Task: estimate the r²SCAN result for amorphous Fe50Co31B10W9 (remark: a learned potential made the glass; some cells are partly ordered).
Answer: dens. 9.31 g/cm^3

Task: estimate the r²SCAN+rVV10 result for tetragonal Ba4In2Se2S5 (space group P4/mbm, no. 127) (temperature: 600 K).
Answer: median free path ℓ of the phonons that carry heat 11 nm, thermal-conductivity-weighted median phonon group velocity 1.9 km s⁻¹ and median relaxation time τ of the heat carriers 5.5 ps

Task: estimate the r²SCAN result for monoclinic Sr8RhAgAu2 (space group P2/m, no. 10).
Answer: per-atom electron population of the occupied Rh(4d) states 9.2, occupied Rh 4d band center relative to the Fermi level -1.62 eV, per-atom electron population of the occupied Ag(4d) states 9.9, occupied Ag 4d band center relative to the Fermi level -5.20 eV, per-atom electron population of the occupied Au(5d) states 9.9 and occupied Au 5d band center relative to the Fermi level -4.83 eV

Q: What does PBEsol+D3(BJ) give for tetragonal SiS2 (space group I-42d, no. 122)?
A: The ΔE_f is -0.8 eV/atom.
Experimentally, SiS2 (Ibam) has a formation enthalpy of -250 kJ/mol, or -0.88 eV/atom (298 K, thermochemical tables).

Q: What does r²SCAN give for triclinic LaMg2GaO5 (space group P-1, no. 2)?
A: The calculated band gap E_g is 3.6 eV.

Task: estimate the r²SCAN result for CaLa2Zn (space group P4/mmm).
Answer: softest optical mode frequency at q = 0 (negative if unstable) 67.97 1/cm

Q: What does r²SCAN give for monoclinic Na2ZnGeS3Te (space group Cm, no. 8)?
A: The softest optical mode frequency at q = 0 (negative if unstable) is 63.76 1/cm.

Task: estimate the r²SCAN result for L21 Cu2MnIn(100) (top layer 2 Cu, then MnIn).
Answer: WF 4.3 eV

Task: estimate the r²SCAN result for hexagonal Ta5S8(0001) (space group P63/mmc, no. 194) (top layer half a plane of Ta, then 4 S).
Answer: average surface stress (f_xx + f_yy)/2 (positive in tension) -0.2 N/m

Q: What does DD-RSH-CAM give for Ba_Ca in monoclinic Ba3Ca2Si2N6 (space group C2/c, no. 15)?
A: The ε(0/+1) − E_v is 0.36 eV, the E_c − ε(0/+1) is 2.75 eV, the ε(−1/0) − E_v is 2.88 eV and the E_c − ε(−1/0) is 0.23 eV.

Q: What does r²SCAN give for Sr2ZnWO6 (space group P21/c)?
A: The electron DOS effective mass is 3.4 m_0, the electron effective density of states (Nc) at 300 K is 1.6e+20 cm⁻³, the energy distance from the lowest conduction band to the next is 0.00 eV, the hole effective mass m_p* is 1.1 m_0, the m*_DOS,h is 3.8 m_0 and the effective density of states in the valence band at 300 K is 1.9e+20 cm⁻³.

Q: What does r²SCAN give for C migration by the interstitial mechanism in Si2N2O (space group Cmc21) (orthorhombic, charge -2)?
A: The migration energy barrier along the [0 0 1] direction is 2.24 eV and the E_m (3D, upper bound) is 2.81 eV.

Task: estimate the r²SCAN+rVV10 shifted to the HSE06 gap result for hexagonal K3Na2AuP2 (space group P63/mmc, no. 194).
Answer: real part of the refractive index at 589 nm with the electric field perpendicular to c 2.63 and refractive index along the c axis at 589 nm 3.73

Task: estimate the r²SCAN result for orthorhombic CaMgSnO4(001) (space group Imma, no. 74) (top layer Ca, then 2 O, from the bulk band edges).
Answer: surface ionization potential (IP) 5.1 eV

Task: estimate the r²SCAN result for Cu3B7O13Cl (space group F-43c).
Answer: E_above_hull 0.0 meV atom⁻¹, cohesive energy of the solid 5.99 eV/atom and mass per unit volume 3.99 g/cm^3

Task: estimate the r²SCAN+rVV10 with HSE06 band edges result for V_Al in CuAu-I InAlAs2 (growth conditions most conducive to defect formation) (remark: further charges may be stable).
Answer: ΔH_f (E_F = E_VBM + E_g/2) 2.59 eV

Q: What does r²SCAN+rVV10 with HSE06 band edges give for Tb_Zn in cubic Zn4TeSe3 (space group P-43m, no. 215) (remark: 4f levels left out)?
A: The ε(0/+1) − E_v is 2.11 eV and the E_c − ε(0/+1) is 0.02 eV.

Q: What does r²SCAN give for tetragonal BaAg2F8 (space group I422, no. 97)?
A: The E_above_hull is 18 meV atom⁻¹, the cohesive energy of the solid is 3.39 eV/atom and the mass per unit volume is 4.32 g/cm^3.

Task: estimate the r²SCAN+rVV10 result for C12H14ClN3 (space group P-1).
Answer: average electron effective mass 2.30 m_0

Q: What does r²SCAN give for orthorhombic BaLa2Ru (space group Pmmn, no. 59)?
A: The per-atom electron population of the occupied Ba(5p) states is 5.9, the occupied Ba 5p band center relative to the Fermi level is -14.58 eV, the per-atom electron population of the occupied La(5d) states is 2.2, the occupied La 5d band center relative to the Fermi level is -1.71 eV, the per-atom electron population of the occupied La(4f) states is 0.2 and the occupied La 4f band center relative to the Fermi level is -1.82 eV.

Task: estimate the r²SCAN result for SrTa2O6 (space group C2/m).
Answer: average volume per atom 15 A^3/atom
Experiment gives SrTa2O6 (Pnma) a volume of 13.12 Å³/atom (diffraction).

Q: What does PBEsol give for tetragonal Ga2Te5 (space group I4/m, no. 87) (uniaxial strain ∥ [001]: -1.2%) (remark: doubtful)?
A: The static dielectric constant ε_0 is 25.

Q: What does HSE06 give for Mg_Ga in orthorhombic GaAlO3 (space group Pna21, no. 33) (at (0.18, 0.84, 0.19), Wyckoff 4a) (remark: further charges may be stable)?
A: The ε(−1/0) − E_v is 1.03 eV and the E_c − ε(−1/0) is 4.25 eV.

Task: estimate the r²SCAN result for cubic GdCu4Au(211) (space group F-43m, no. 216).
Answer: surface energy γ 1.5 J/m²

Task: estimate the r²SCAN result for rhombohedral SnBiAsTe (space group R3m, no. 160).
Answer: bulk modulus K 34 GPa

Task: estimate the DSH result for monoclinic Si2SO3 (space group Cc, no. 9) (P1-type order, 54% pairs of dissimilar atoms).
Answer: calculated band gap E_g 7.8 eV

Q: What does r²SCAN+rVV10 with HSE06 band edges give for a vanadium-for-Zn substitution in orthorhombic Ba2ZnSb2 (space group Ibam, no. 72)?
A: The zero-phonon line energy E_ZPL for capture of a hole by the defect with charge 0 is 0.49 eV, the reorganization energy for hole capture by the q = 0 defect is 0.19 eV, the mean phonon energy ħω for hole capture at q = 0 is 14 meV, the lower bound on the Huang–Rhys factor S for hole capture in charge state 0 is 13.4, the classical barrier ΔE_b for non-radiative hole capture in the 0 charge state is 0.12 eV and the emission maximum assuming radiative hole capture by a center of charge 0 is 0.30 eV.

Task: estimate the r²SCAN+rVV10 with HSE06 band edges result for AlN(11-20) (P63mc) on MgS(100) (Fm-3m).
Answer: VBM of AlN relative to MgS -0.330 eV and CBM of AlN relative to MgS 1.48 eV

Task: estimate the r²SCAN+D3 result for delafossite CuGaO2.
Answer: highest zone-centre mode frequency (LO/TO splitting included) 765 1/cm

Q: What does r²SCAN give for PbAs2O6 (space group P-31m) (at 600 K)?
A: The median free path ℓ of the phonons that carry heat is 5.5 nm, the thermal-conductivity-weighted median phonon group velocity is 3.0 km s⁻¹ and the median relaxation time τ of the heat carriers is 1.3 ps.

Q: What does r²SCAN give for 155Gd Mössbauer spectroscopy of hexagonal GdCl3?
A: The Gd Mössbauer isomer shift with respect to a source in SmPd3 is 0.64 mm/s, the quadrupole coupling eQV_zz at the Gd site is -3.09 mm/s, the electric field gradient V_zz at Gd is -7.02 ×10²¹ V/m² and the Gd quadrupolar asymmetry parameter η_Q is 0.00.

Task: estimate the r²SCAN with HSE06 band edges result for a Gd contact on ZnTe(001) (remark: this method failed a lab check: a barrier's change between two contacts on one III–V crystal; this method failed a lab check: a barrier's change between two nitrides or other such compounds on Si or Ge; 4f levels left out).
Answer: electron barrier height 1.06 eV and hole barrier height 0.90 eV